crystal; space group; observed; theory; result
In2Mg2Sr; I4/mmm, No. 139; -; r2SCAN; "E_above_hull 0.0 meV per atom; cohesive energy Ec 2.38 eV per atom; DOS at EF 0.53 per eV per atom; Sommerfeld constant without mass enhancement 6.30 mJ/(mol K²); D_calc 4.32 g/cm3"
Al9Ir3Mg2; Cmcm, No. 63; -; r2SCAN; "E_above_hull 30 meV per atom; cohesive energy Ec 4.69 eV per atom; DOS at EF 0.31 per eV per atom; Sommerfeld constant without mass enhancement 10.1 mJ/(mol K²); D_calc 6.41 g/cm3; ΔEf with SOC -0.601 eV per atom"
Au2Pd2Ti; P21/m, No. 11; -; r2SCAN; "E_above_hull 36 meV per atom; cohesive energy Ec 4.38 eV per atom; DOS at EF 0.59 per eV per atom; Sommerfeld constant without mass enhancement 6.95 mJ/(mol K²); D_calc 13.66 g/cm3; ΔEf with SOC -0.449 eV per atom"
ScAg7; Fm-3m; -; r2SCAN; "E_above_hull 107 meV per atom; cohesive energy Ec 3.02 eV per atom; DOS at EF 0.29 per eV per atom; Sommerfeld constant without mass enhancement 5.52 mJ/(mol K²); D_calc 9.33 g/cm3"
InCuPd6; P4/mmm, No. 123; -; r2SCAN; "E_above_hull 33 meV per atom; cohesive energy Ec 4.12 eV per atom; DOS at EF 0.92 per eV per atom; Sommerfeld constant without mass enhancement 17.36 mJ/(mol K²); D_calc 11.26 g/cm3"
Pt2PdSc; P4/mmm, No. 123; -; r2SCAN; "E_above_hull 0.0 meV per atom; cohesive energy Ec 5.91 eV per atom; DOS at EF 0.77 per eV per atom; Sommerfeld constant without mass enhancement 7.24 mJ/(mol K²); D_calc 14.3 g/cm3; ΔEf with SOC -1.017 eV per atom"
Pt4TiSr2Ge3; P-4m2, No. 115; -; r2SCAN; "E_above_hull 90 meV per atom; cohesive energy Ec 5.13 eV per atom; DOS at EF 0.46 per eV per atom; Sommerfeld constant without mass enhancement 10.8 mJ/(mol K²); D_calc 10.27 g/cm3; ΔEf with SOC -0.853 eV per atom"
YPd3Sn2; P63/mmc; -; r2SCAN; "E_above_hull 22 meV per atom; cohesive energy Ec 4.59 eV per atom; DOS at EF 0.51 per eV per atom; Sommerfeld constant without mass enhancement 7.26 mJ/(mol K²); D_calc 9.25 g/cm3; ΔEf with SOC -0.761 eV per atom"
Ga4Mg6Ba; P-6m2, No. 187; -; r2SCAN; "E_above_hull 0.0 meV per atom; cohesive energy Ec 2.42 eV per atom; DOS at EF 0.28 per eV per atom; Sommerfeld constant without mass enhancement 7.2 mJ/(mol K²); D_calc 3.82 g/cm3"
La2YRu; Cmcm; -; r2SCAN; "E_above_hull 89 meV per atom; cohesive energy Ec 4.76 eV per atom; DOS at EF 0.73 per eV per atom; Sommerfeld constant without mass enhancement 6.92 mJ/(mol K²); D_calc 6.56 g/cm3"
tantalum diantimonide (TaSb2); C2/m, No. 12; Sommerfeld coefficient 1.2 mJ/(mol K²) (below 10 K, from the heat capacity, on a single crystal); r2SCAN; "E_above_hull 0.0 meV per atom; cohesive energy Ec 4.53 eV per atom; DOS at EF 0.11 per eV per atom; Sommerfeld constant without mass enhancement 0.81 mJ/(mol K²); D_calc 10.33 g/cm3; ΔEf with SOC -0.180 eV per atom"
Zn2MnSc3; P4/mmm, No. 123; -; r2SCAN; "E_above_hull 30 meV per atom; cohesive energy Ec 3.32 eV per atom; DOS at EF 0.98 per eV per atom; Sommerfeld constant without mass enhancement 13.92 mJ/(mol K²); D_calc 4.72 g/cm3"
Ga12PdCa2; P4/mmm, No. 123; -; r2SCAN; "E_above_hull 4 meV per atom; cohesive energy Ec 3.20 eV per atom; DOS at EF 0.25 per eV per atom; Sommerfeld constant without mass enhancement 8.7 mJ/(mol K²); D_calc 5.88 g/cm3"
Ni6LaGe4; P-6m2, No. 187; -; r2SCAN; "E_above_hull 42 meV per atom; cohesive energy Ec 4.74 eV per atom; DOS at EF 0.59 per eV per atom; Sommerfeld constant without mass enhancement 15.3 mJ/(mol K²); D_calc 8.44 g/cm3"
Al2GaLa6; Immm, No. 71; -; r2SCAN; "E_above_hull 85 meV per atom; cohesive energy Ec 4.04 eV per atom; DOS at EF 1.14 per eV per atom; Sommerfeld constant without mass enhancement 24.21 mJ/(mol K²); D_calc 5.51 g/cm3"
CuCaTl2Cl6; P4/mmm, No. 123; -; r²SCAN+rVV10; "E_above_hull 56 meV per atom; cohesive energy Ec 3.42 eV per atom; DOS at EF 0.08 per eV per atom; Sommerfeld constant without mass enhancement 1.8 mJ/(mol K²); D_calc 4.61 g/cm3; ΔEf with SOC -1.493 eV per atom"
Ca3CuGa2; Pnma; -; r2SCAN; "E_above_hull 37 meV per atom; cohesive energy Ec 3.01 eV per atom; DOS at EF 0.60 per eV per atom; Sommerfeld constant without mass enhancement 8.52 mJ/(mol K²); D_calc 3.54 g/cm3"
InPd2Sr8; C2/m, No. 12; -; r2SCAN; "E_above_hull 91 meV per atom; cohesive energy Ec 2.57 eV per atom; DOS at EF 0.80 per eV per atom; Sommerfeld constant without mass enhancement 20.7 mJ/(mol K²); D_calc 4.01 g/cm3"
InSnTe2; R-3m; -; r²SCAN+rVV10; "E_above_hull 40 meV per atom; cohesive energy Ec 3.10 eV per atom; DOS at EF 0.43 per eV per atom; Sommerfeld constant without mass enhancement 4.08 mJ/(mol K²); D_calc 6.62 g/cm3; ΔEf with SOC -0.312 eV per atom"
PtCo2Sc6; Immm, No. 71; -; r2SCAN; "E_above_hull 38 meV per atom; cohesive energy Ec 4.81 eV per atom; DOS at EF 0.69 per eV per atom; Sommerfeld constant without mass enhancement 14.67 mJ/(mol K²); D_calc 5.69 g/cm3; ΔEf with SOC -0.442 eV per atom"
Ca2Pd3Ga4Si; P-4m2; -; r2SCAN; "E_above_hull 73 meV per atom; cohesive energy Ec 3.90 eV per atom; DOS at EF 0.40 per eV per atom; Sommerfeld constant without mass enhancement 9.4 mJ/(mol K²); D_calc 6.31 g/cm3"
MnMo2B2; P4/mbm, No. 127; -; r2SCAN; "E_above_hull 0.0 meV per atom; cohesive energy Ec 5.87 eV per atom; DOS at EF 0.33 per eV per atom; Sommerfeld constant without mass enhancement 3.85 mJ/(mol K²); D_calc 8.36 g/cm3"
Ag2Mg3Y; C2/m, No. 12; -; r2SCAN; "E_above_hull 70 meV per atom; cohesive energy Ec 2.65 eV per atom; DOS at EF 0.57 per eV per atom; Sommerfeld constant without mass enhancement 7.98 mJ/(mol K²); D_calc 4.64 g/cm3"
SrAu5Al; I-4m2; -; r2SCAN; "E_above_hull 12 meV per atom; cohesive energy Ec 3.73 eV per atom; DOS at EF 0.31 per eV per atom; Sommerfeld constant without mass enhancement 5.18 mJ/(mol K²); D_calc 13.31 g/cm3; ΔEf with SOC -0.519 eV per atom"
ZnNi3Zr3; Cmcm, No. 63; -; r2SCAN; "E_above_hull 55 meV per atom; cohesive energy Ec 5.04 eV per atom; DOS at EF 0.93 per eV per atom; Sommerfeld constant without mass enhancement 15.40 mJ/(mol K²); D_calc 7.58 g/cm3"
PtRhMo; Imm2, No. 44; -; r2SCAN; "E_above_hull 1 meV per atom; cohesive energy Ec 5.91 eV per atom; DOS at EF 0.59 per eV per atom; Sommerfeld constant without mass enhancement 4.17 mJ/(mol K²); D_calc 14.86 g/cm3; ΔEf with SOC -0.315 eV per atom"
Ga3MgSc4; R-3m, No. 166; -; r2SCAN; "E_above_hull 48 meV per atom; cohesive energy Ec 3.83 eV per atom; DOS at EF 0.51 per eV per atom; Sommerfeld constant without mass enhancement 9.68 mJ/(mol K²); D_calc 4.41 g/cm3"
SrZn5; P6/mmm; -; r2SCAN; "E_above_hull 27 meV per atom; cohesive energy Ec 1.76 eV per atom; DOS at EF 0.33 per eV per atom; Sommerfeld constant without mass enhancement 4.62 mJ/(mol K²); D_calc 6.31 g/cm3"
AuPd2Mg3La3; P-62m, No. 189; -; r2SCAN; "E_above_hull 0.0 meV per atom; cohesive energy Ec 3.85 eV per atom; DOS at EF 0.67 per eV per atom; Sommerfeld constant without mass enhancement 14.22 mJ/(mol K²); D_calc 6.80 g/cm3; ΔEf with SOC -0.684 eV per atom"
Ga2Pd4YLa; P-6m2, No. 187; -; r2SCAN; "E_above_hull 22 meV per atom; cohesive energy Ec 4.65 eV per atom; DOS at EF 0.48 per eV per atom; Sommerfeld constant without mass enhancement 9.12 mJ/(mol K²); D_calc 8.41 g/cm3"
Pb4La5; Pnma, No. 62; formation enthalpy -621.3 kJ/mol (300 K, direct isoperibol calorimetry); r2SCAN; "E_above_hull 2 meV per atom; cohesive energy Ec 4.27 eV per atom; DOS at EF 0.37 per eV per atom; Sommerfeld constant without mass enhancement 7.74 mJ/(mol K²); D_calc 8.08 g/cm3; ΔEf with SOC -0.866 eV per atom"
PdLaGeSi; Cmcm, No. 63; -; r2SCAN; "E_above_hull 0.0 meV per atom; cohesive energy Ec 5.06 eV per atom; DOS at EF 0.37 per eV per atom; Sommerfeld constant without mass enhancement 3.52 mJ/(mol K²); D_calc 7.06 g/cm3"